Calculated properties

According to r²SCAN+rVV10, K2Ba4C12H7 (P-3m1) has an enthalpy of formation of -0.3 eV/atom. According to DFT (r2SCAN), HfN (P6_3/mmc) has an ω_p of 2.55 eV, a square root of the mean-square Fermi velocity of 5.38 ×10⁵ m/s, a product of resistivity and mean free path of 43.6 ×10⁻¹⁶ Ω m², a minimum plasma frequency of 2.09 eV, a maximum Drude plasma frequency of 3.28 eV and a product of resistivity and electron mean free path along the most favourable axis of 29.8 ×10⁻¹⁶ Ω m². In experiments on HfN (Fm-3m), the plasma energy is 8.01 eV (film, 295 K, Drude-Lorentz fit to published optical spectra). At the rev-vdW-DF2 level, Fe2Ni3Cu (P4/mmm) shows an electronic DOS in a window of about ±0.2 eV centered on the Fermi energy of 0.754 states/eV per atom, a spin polarization P close to the Fermi level of -36.68 % and a maximum local spin moment of 2.480 μB. At the r²SCAN+U level, MnSb3(PO4)4 (Pm) shows a calculated band gap of 0.0 eV. According to DFT (r2SCAN), Ba2SiO4 (P21/m) has a bulk elastic modulus of 39 GPa. At the DFT (r2SCAN) level, YPd3Ga2 (P6/mmm) shows a calculated band gap of 0.0 eV. At the DFT (r2SCAN) level, Na2CuSe2 (Cmc2_1) shows an ε_2^inter(3 eV) of 0.49 and an ε_2^inter(5 eV) of 4.5. According to SevenNet-l3i5 (machine-learned potential), Sr3NiN2O (P4/mmm) (remark: not the ground state) has an elastic modulus C44 of 30.36 GPa, a ν_VRH of 0.277, a speed of sound (longitudinal, polycrystalline) of 5.079 km s⁻¹, a transverse acoustic velocity v_T in polycrystalline form of 2.819 km s⁻¹ and a Debye temperature from elastic constants of 353.8 K.